Simulation summary

formula & space group & case & functional & remark & result & experiment \\
\hline
PbPtTe & Pca21 & - & r2SCAN+rVV10 & - & bulk modulus 99 GPa & - \\
Cd3AsCl3 & P-3m1 & - & r2SCAN+rVV10 & - & calculated E$_{gap}$ 1.89 eV & - \\
CsH$_{3}$IF$_{3}$ & No. 146 & - & PBE & - & magnetic moment per atom 0.00 μB/atom & - \\
ordered Sn$_{0.25}$Si$_{0.75}$O$_{2}$ & No. 5 & - & rigid-ion Morse (force field) & - & Hill-averaged shear modulus G$_{H}$ 21.64 GPa; Young's modulus (Voigt–Reuss–Hill average) 37.64 GPa & - \\
iron antimonate (FeSbO$_{4}$) & No. 109 & - & r2SCANh & - & magnetic moment per atom 0.00 μB/atom & - \\
β-boron trioxide & - & - & r2SCAN & - & electronic contribution to the dielectric constant from r2SCAN 2.89 & - \\
CrAs2O7 & P1 & element: Li & r2SCAN+U & - & calculated electronic band gap with the voids filled by Li atoms 3.20 eV & - \\
yttrium monotelluride (YTe) & No. 187 & - & r2SCAN & doubtful: it includes the strain energy of another functional's geometry & ΔH$_{f}$ -1.50 eV atom⁻¹ & - \\
BaMn$_{2}$SbO$_{6}$ & No. 1 & - & HSE06 & - & calculated direct band gap 2.78 eV & - \\
Co3Sn2Ge & P6/mmm & - & r2SCAN & - & magnetic moment per atom 0.00 μB/atom & - \\
Ta4CoOs3 & Im-3m & - & r2SCAN & - & ΔH$_{f}$ -0.29 eV atom⁻¹ & - \\
potassium aluminate (KAlO$_{2}$) & No. 19 & - & r2SCAN & - & ρ 2.85 g/cm³; cohesive energy 5.34 eV atom⁻¹ & - \\
K$_{2}$MnP$_{2}$ & No. 72 & - & r2SCAN & - & current spin polarization 100 %; ħω_p (minimum over directions) 0.21 eV; free-carrier plasma frequency along the direction where it is highest 3.67 eV; resistivity–mean free path product 57.9 10⁻¹⁶ Ω m²; best-axis resistivity scaling figure of merit ρ$_{0}$ × λ 19.5 10⁻¹⁶ Ω m²; Fermi velocity (RMS average) 5.24 10⁵ m/s & - \\
hcp technetium & - & - & PBEsol & - & c$_{13}$ 205.2 GPa; c$_{33}$ 590.2 GPa; c$_{44}$ 147.4 GPa; polycrystalline Poisson's ratio ν (Hill average) 0.298; longitudinal wave velocity of the polycrystalline aggregate 6.784 km s⁻¹; polycrystalline shear wave velocity 3.637 km s⁻¹ & Poisson's ratio = 0.31 (hcp), longitudinal speed of sound = 6220 m/s, or 6.22 km/s (hcp, polycrystal, 298 K), transverse speed of sound = 3270 m/s, or 3.27 km/s (hcp, polycrystal, 298 K) \\
nickel chromite (NiCr$_{2}$O$_{4}$) & No. 74 & - & r2SCAN+U & - & V/N 10.3 A^3/atom & NiCr2O4 (I41/amd): volume = 10.22 Å³/atom (200 K, diffraction) \\
In$_{3}$AlN$_{3}$Sb & No. 25 & - & vdW-DF-cx & - & electronic density of states near the Fermi level (within about 0.2 eV) 0.139 states/eV per atom & - \\
LiBa$_{4}$HgTlF & No. 44 & no spin & r2SCAN & - & V/N 36.9 A^3/atom & - \\
rutile germania & No. 136 & -2.4% biaxial strain in the (001) plane & CHGNet 0.3.0 (machine-learned potential) & - & lowest optical-branch frequency at the BZ center (negative for an imaginary mode) 80.10 cm⁻¹ & - \\
B2 IrGa & - & - & r2SCAN+rVV10 & - & calculated E$_{gap}$ 0.00 eV & - \\
ZrNbN & No. 156 & on the lattice of ZrWN & r2SCAN & - & product of resistivity and electron mean free path in the ab plane 26.22 10⁻¹⁶ Ω m²; ρλ along the c-axis 20.58 10⁻¹⁶ Ω m² & - \\
ullmannite-type PdSbS & P213 & - & r2SCAN & - & ρ 7.10 g/cm³; signed distance to the hull of all other phases (positive above) -49 meV/atom; cohesive energy 3.65 eV atom⁻¹; D(E$_{F}$) 0.35 per eV per atom & - \\
ScUHf$_{2}$N$_{4}$ & No. 160 & - & r2SCAN & - & bulk modulus 231 GPa & - \\
Cs2Ga2Te3Se & Imm2 & - & r2SCAN & - & magnetic moment per atom 0.00 μB/atom & - \\
Rb$_{2}$ZnNiCl$_{6}$ & No. 147 & - & SCAN & - & largest on-site spin moment 1.602 μB & - \\